formula  space group  case  method  mean atomic volume [Å^3/atom]  measured
Ti3HfC2N2  Cmmm  -  PBEsol  10.2  -
Pd2PtAl6  P-3m1  -  r2SCAN  17.1  -
C22H24CdCl2N8O2S2  P-1  -  r2SCAN+rVV10  10.1  -
Ag2InAlSe4  I-4  -  HSEsol  25.5  -
Ga3Al2P4Sb  R3m  biaxial ε∥ = -0.75%, (11-20) plane  r2SCAN  21.7  -
B5N3As2  Cm  -1% biaxial strain in the (001) plane  r2SCAN  8.5  -
Ti4CoIr  P4/mmm  -  r2SCAN  15.0  -
Sm4GaSbS9  Aea2  -  PBE  23.3  volume 22.52 Å³/atom (293 K, diffraction)
C14H18CdO12S2  P-1  -  r2SCAN+rVV10  9.3  volume 9.94 Å³/atom (295 K, diffraction)
Lu2O3  Cmcm  -  MACE-MPA-0 (machine-learned potential)  12.5  Lu2O3 (I213): volume 14.02 Å³/atom (diffraction)
Ti2Ga0.25Sn0.75C  P6_3/mmc  randomly mixed alloy  r2SCAN  14.6  -
LaMgAu2Al2  P-3m1  -  r2SCAN  21.0  -
SiB2O5  Ama2  -  r2SCAN+rVV10  13.7  -
InGeF3  Cm  -  r2SCAN+rVV10  19.6  -
Rh2Ni3  I4/mmm  -  PBEsol  11.7  -
Ca2AlNbO6  Fm-3m  -  revTPSS  11.5  -
CsAgHfTe3  P21/m  -  r2SCAN+rVV10  33.7  -
orthorhombic AgCNS  Pnnm  +1% biaxial strain in the (001) plane  PET-OMat-S (machine-learned potential)  22.1  unstrained AgCNS (Pnnm): volume 20.16 Å³/atom (diffraction)
TiMoGe2Si2  F222  -  vdW-DF3-opt2  14.7  -
Co3Ni  Pm-3m  -  r2SCAN  10.7  -
BaZnSi  P6_3/mmc  -  r2SCAN  26.9  volume 26.90 Å³/atom (diffraction)
BaAu3Si  R3m  -  LDA  22.1  -
Cr2MnAs2  C2/m  -  r2SCAN+rVV10  16.1  -
Ti6PtAl  Pm-3  -  HSE06  16.2  -